Cs2HgO2 (cesium mercury oxide) (I4/mmm, No. 139) by r2SCAN+rVV10 => mean electron effective mass 0.94 m_e
In-Sn compound In8Sn (I4/mmm, No. 139) by r2SCAN => mean Bader charge (In) 0.02 e, mean Bader charge (Sn) -0.18 e
BiTeI (F-43m, No. 216), temperature: 300 by Boltzmann equation in r2SCAN+rVV10 => mean lattice thermal conductivity in r2SCAN with dispersion forces at 300 K 0.83 W/(m K), lattice thermal conductivity in its worst direction at 300 K by the Boltzmann equation in r2SCAN 0.83 W/(m K), ratio of the best direction's lattice thermal conductivity to the worst's at 300 K by the Boltzmann equation in r2SCAN 1.00, mean width of the phonons, as a share of their frequency, at 300 K by the Boltzmann equation in r2SCAN 2.50 %, share of the lattice thermal conductivity that is tunnelling between modes at 300 K by the Boltzmann equation in r2SCAN 6.00 %; vs observed: BiTeI (P3m1): thermal conductivity = 1 W/(m K) (polycrystal, 300 K, less the electrons' part, laser flash with Dulong-Petit heat capacity)
SrCuInS3 (strontium copper indium sulfide) (P2_1/m, No. 11), tin substituting for indium, growth conditions giving the lowest defect formation energy by r2SCAN with HSE06 band edges => formation energy with Fermi level in mid gap 0.50 eV
AgCu(SO4)2 (R-3, No. 148) by r2SCAN => net magnetic moment 0.17 μB/atom
Ba2CoSi2O7 (P-421m), at 600 K by r2SCAN+U => lattice thermal conductivity within one 100 nm grain (a) 1.4 W/(m K), lattice thermal conductivity within one 100 nm grain (b) 1.4 W/(m K), lattice thermal conductivity within one 100 nm grain (c) 1.1 W/(m K)
rock-salt PrN, ISPIN = 1 by r2SCAN => formation energy -1.50 eV/atom; vs observed: PrN (rock salt, Fm-3m): formation enthalpy = -327 kJ/mol
amorphous Al2O3–Sc2O3 (67 mol% Al2O3, 33 mol% Sc2O3) by r2SCAN+rVV10 (remark: a learned potential made the glass) => density 3.39 g/cm³
Sr-Ca-Zn-Bi compound SrCaZnBi2 (Cmc2_1, No. 36) by HSE06 + spin-orbit coupling => undoped Seebeck coefficient (c, 300 K) 39 μV/K, undoped Seebeck coefficient (c, 600 K) 48 μV/K, undoped Seebeck coefficient (c, 900 K) 49 μV/K
Hf-Ti-V-Mn compound HfTi2V6Mn3 (Immm, No. 71) by r2SCAN => calculated band gap 0.00 eV
ErBi2O4Cl (P4/mmm, No. 123) by r2SCAN => vibrational free energy (50 K) 48 meV/atom, vibrational free energy (100 K) 45 meV/atom, vibrational free energy (200 K) 30 meV/atom, vibrational free energy (298 K) 6 meV/atom, vibrational free energy (600 K) -107 meV/atom, vibrational free energy (1000 K) -313 meV/atom
Mo-Rh-Cu compound MoRhCu4 (F-43m, No. 216) by PET-OMAD-S (machine-learned potential) => lowest optical phonon at the zone centre (negative if imaginary) 85.33 cm⁻¹
Ti3Cu4 on diamond(111) by r2SCAN => interface energy 1.75 J/m²
Ge2Br3F (C2/m) by r2SCAN+rVV10 => hole mass (along b) 1.5 m_e, hole mass (at 5° from the normal to the bc plane) 2.0 m_e, hole mass (at 5° from c) 8.0 m_e
W2Pt3 (I4/mmm) by PBEsol (remark: without LO-TO splitting) => highest zone-center phonon frequency 195 cm-1
LiTaO2F2 (P21/c) by r2SCAN => electrons per atom (filled shells, Ta 5d) 2.2, band centre from the valence band top (filled shells, Ta 5d) -3.54 eV, electrons per atom (filled shells, O 2p) 4.9, band centre from the valence band top (filled shells, O 2p) -1.82 eV, electrons per atom (filled shells, F 2p) 5.6, band centre from the valence band top (filled shells, F 2p) -2.97 eV
KAs3O6 (I-4) by HSE06 => formation energy -1.34 eV/atom
Mn-Al compound MnAl (P4/mmm, No. 123), at a pressure of 10 GPa by HSE06 (remark: doubtful) => lowest optical phonon at the zone centre (negative if imaginary) 324.0 cm⁻¹
amorphous Sb39Ge19Te24Se18 by r2SCAN+rVV10 (remark: a learned potential made the glass) => density 5.614 g/cm³, Young's modulus 25.105 GPa, mean coordination 2.857, mean bond length 2.740 Å, formation energy 0.008 eV/atom
Sr3Ge2P4 (P21/c) by r2SCAN => electronic permittivity 8.74
BaScPt2Al (I-4m2) by r2SCAN => states at the Fermi level 0.69 per eV per atom
Cu2CdB2O6 (P2_1/c, No. 14) by r2SCAN+U => mean Bader basin volume (Cu) 10.3 Å³, mean Bader basin volume (Cd) 14.8 Å³, mean Bader basin volume (B) 1.6 Å³, mean Bader basin volume (O) 13.7 Å³
LaScRuGe2 (lanthanum scandium ruthenium germanide) (I-4m2, No. 119) by r2SCAN => resistivity times mean free path along worst axis 26.8 ×10⁻¹⁶ Ω m²
V2S3 (vanadium sulfide) (P-1, No. 2), at a temperature of 300 K by r2SCAN => lattice thermal conductivity (a) 0.93 W/(m K), lattice thermal conductivity (b) 1.0 W/(m K), lattice thermal conductivity (c) 1.1 W/(m K)
ScNbSi2O8 (I-4m2, No. 119) by r2SCAN => electron density of states mass 5.6 m_e, effective density of conduction states at 300 K 3.3e+20 per cm³, distance to the next conduction band 1.00 eV, hole mass 2.5 m_e, hole density of states mass 3.5 m_e, effective density of valence states at 300 K 1.7e+20 per cm³
K2Zr(BO3)2 (R-3m, No. 166) by r2SCAN => bulk modulus 78 GPa
Ba2Bi2O2Se3 (C2/m, No. 12) by r2SCAN+rVV10 => energy above hull 0.0 meV/atom, cohesive energy 4.33 eV/atom, density 6.74 g/cm³, formation energy with spin-orbit coupling -1.667 eV/atom
beta-Si3N4 (P6_3/m, No. 176), palladium substituting for silicon, growth conditions giving the lowest defect formation energy by r2SCAN with HSE06 band edges => formation energy with Fermi level in mid gap 6.65 eV
WC (tungsten carbide) (I4_1/amd, No. 141), same cell size and shape as WB by PBEsol => density of states within about 0.2 eV of the Fermi level 0.406 states/eV per atom
C14H20N2O2 (P2_1, No. 4) by r2SCAN+rVV10 => energy above hull 153 meV/atom, cohesive energy 4.65 eV/atom, density 1.37 g/cm³
cubic Y2O3 (Ia-3), Si on Y's site next to a vacancy of Y by HSE06 (remark: the host may rearrange around Si_Y–v_Y(-4); Si_Y–v_Y(-4) may not be converged) => metastable transition level above valence band (-3/-4) 5.02 eV, metastable transition level below conduction band (-3/-4) 0.64 eV
Ba3Hf2ZrO9 (barium hafnium zirconium oxide) (P-3m1, No. 164) by r2SCAN => highest phonon frequency 810 cm-1, mean phonon frequency 280 cm-1, Debye temperature of the mean phonon frequency 538 K, widest phonon gap 115 cm-1, zero point energy 52.1 meV/atom, isochoric specific heat at 298 K 0.311 J/(g K)